Calculated properties

r2SCAN meta-GGA gives Cs2Cr7O16 in P-42m, no. 111 an E(lowest non-FM order) − E(FM) of -28 meV per magnetic atom.
PET-OMat-S (machine-learned potential) gives CsCl-type ruthenium monoaluminide (+1.5% shear strain between [110] and [001]) a min. optical phonon freq. at Γ (imag. as negative) of 295.0 cm^-1.
r2SCAN meta-GGA predicts that ScNi4Cu in P-6m2 has a largest atom-resolved magnetic moment of 0.38 μ_B, a Js of 0.19 T, a magnitude of the spin polarization at the Fermi level of 55 % and an E(lowest non-FM order) − E(FM) of 7 meV per magnetic atom.
HSE06 hybrid DFT predicts that Li2CaTa2O7 in I4/mmm, no. 139 has a computed band gap Eg of 3.68 eV.
In the lab, unstrained Ag (Fm-3m) shows a plasma energy of 8.81 eV, a plasma energy of 9.2 eV (optical constants) and a plasma energy of 9.17 eV (Drude fit to measured dielectric function). GGA-PBE gives Ag in Fm-3m (-0.75% biaxial strain in the (001) plane) an average DOS within approximately ±0.2 eV of the Fermi level of 0.273 states/eV per atom, a Fermi velocity averaged over the Fermi surface of 13.96 10⁵ m/s, an orientationally averaged unscreened plasma frequency of 9.016 eV, an in-plane Drude plasma frequency of 9.012 eV, a Drude plasma frequency for light polarized along c of 9.023 eV and a direction-averaged ρλ of 8.625 10⁻¹⁶ Ω m².
HSE06 hybrid DFT gives ZrTiSe4 in P2/c, no. 13 a computed minimum direct band gap of 0.45 eV.
PBE+D3(BJ) gives a 2D sheet of InGaTe2 in P63mc, no. 186 (1 layer) a cleaving energy of 0.30 J/m^2.
DFT-LDA gives CsCl-type IrAl (at 5 GPa) a Fermi velocity averaged over the Fermi surface of 4.652 10⁵ m/s.
r2SCAN+rVV10 predicts that CuSbBr in R-3m, no. 166 has a cell volume per atom of 26.4 Å3/atom.
GGA-PBE predicts that Na3LuBr6 in P-31c, no. 163 has a cell volume per atom of 32.3 Å3/atom.
PBEsol, quasi-harmonic to first order gives Na2Mo3As3 in P-6m2, no. 187 a PBEsol coefficient of linear thermal expansion (CLTE) at 300 K, averaged over the three axes of 21.9 ppm/°C, a thermodynamic Gruneisen parameter γth from PBEsol at T = 300 K of 1.19 and an αV BT (300 K, PBEsol) of 2.26 MPa/K.
r2SCAN+U predicts that K2TiF5 in Pmmm, no. 47 has a net spin moment of 0.00 μB per atom.
GGA-PBE gives Cr3P3N8 in R-3m, no. 166 an incompressibility of 269 GPa.
r2SCAN+rVV10 gives Cs2TeI2Cl4 in I4/mmm, no. 139 a density of 4.07 g cm⁻³, a decomposition energy (negative if stable) of 18 meV atom⁻¹ and an energy of cohesion of 2.73 eV per atom.
r2SCAN meta-GGA gives SrRh3Pb5 in P6/mmm, no. 191 a net spin moment of 0.00 μB per atom.
GGA-PBE gives Ag2CuSn in I-4m2, no. 119 a formation energy from the elements of 0.06 eV per atom.
GGA-PBEsol predicts that B2 PdCu in Pm-3m (+3% biaxial strain in the (110) plane) has a density of 10.52 g cm⁻³, a ⟨dNN⟩ of 2.546 Å, a shortest Cu nearest-neighbour distance of 2.546 Å, a longest Cu bond length in the first coordination shell of 2.642 Å and a strain perpendicular to the (110) plane of -2.637 %.
PET-OMat-S (machine-learned potential) gives TiCrC2 in R-3m, no. 166 a cell volume per atom of 9.3 Å3/atom.
HSE06 hybrid DFT predicts that Ca2MgP2 in Pmc21, no. 26 has a computed band gap Eg of 2.00 eV.
PBE+D3 gives KNaH2Te2 in Pm (+3.6% uniaxial strain along [010], other dimensions held) a harmonic average of the effective mass of holes over crystal directions of 0.671 m0.
HSE06@PBE gives cubic strontium difluoride in Fm-3m, no. 225 (-1.2% biaxial strain in the (001) plane) a computed band gap Eg of 9.12 eV.
r2SCAN+U gives Ni3Cr2O6 in C2/m a cell volume per atom of 9.7 Å3/atom.
GGA-PBE gives ZrSiC2 in R3m, no. 160 a formation energy from the elements of 0.00 eV per atom.
GGA-PBEsol gives NbCu3 in Pm-3m, no. 221 (remark: without LO-TO splitting) a highest optical phonon frequency at Γ of 197 cm^-1.
optB86b-vdW predicts that lutetium oxide iodide in P4/nmm, no. 129 has a density of 7.76 g cm⁻³ and a decomposition energy (negative if stable) of -87 meV atom⁻¹.
Measurements on SnO2 (P42/mnm) at ambient pressure find a volume of 11.92 Å³/atom (diffraction). rev-vdW-DF2 predicts that rutile tin(IV) oxide in P42/mnm, no. 136 (at 8 GPa) has a cell volume per atom of 12.2 Å3/atom.
PET-OMat, harmonic (on a structure that the potential relaxed and DFT didn't) gives KCr2F6 in P-1, no. 2 a minimum optical mode frequency at Γ from a machine-learning force field (MLFF, imaginary modes negative) of 37 cm^-1, an ω_max(Γ) (MLIP, no LO-TO splitting) of 569 cm^-1, a phonon ω_min over cell-doubling q (ML potential, < 0 if imaginary) of 4 cm^-1, a wavenumber of the largest imaginary mode from a machine-learned force field (written as negative, 0 if absent) of 0 cm^-1, a highest phonon wavenumber calculated with a machine-learning force field of 618 cm^-1 and a first moment of the normalised phonon DOS from a machine-learned potential of 259 cm^-1.
GGA-PBEsol predicts that ScInAl2N4 in R3m has a formation energy from the elements of -1.07 eV per atom.
GGA-PBEsol predicts that Cs2Na3(CN2)2(N3) in Fmm2 has a formation energy from the elements of -0.36 eV per atom.
PET-OMat-S+D3(BJ) (machine-learned potential) gives a 2D sheet of antimony(III) bromide in C2/m, no. 12 (1 layer) a cleaving energy of 0.17 J/m^2.
GGA-PBE predicts that HfSiC2 in P3m1, no. 156 (+1% uniaxial strain along [1-100]) has a harmonic average of the effective mass of holes over crystal directions of 1.297 m0, an energy difference ΔE with respect to the unstrained lattice of 0.852 meV atom⁻¹ and a uniaxial normal stress (compression negative) of 2.112 GPa.
r2SCAN meta-GGA gives LiMn2Ir4Si2 in I4/mmm, no. 139 a density of 11.69 g cm⁻³, an energy of cohesion of 5.61 eV per atom and a N(EF) of 0.461 per eV per atom.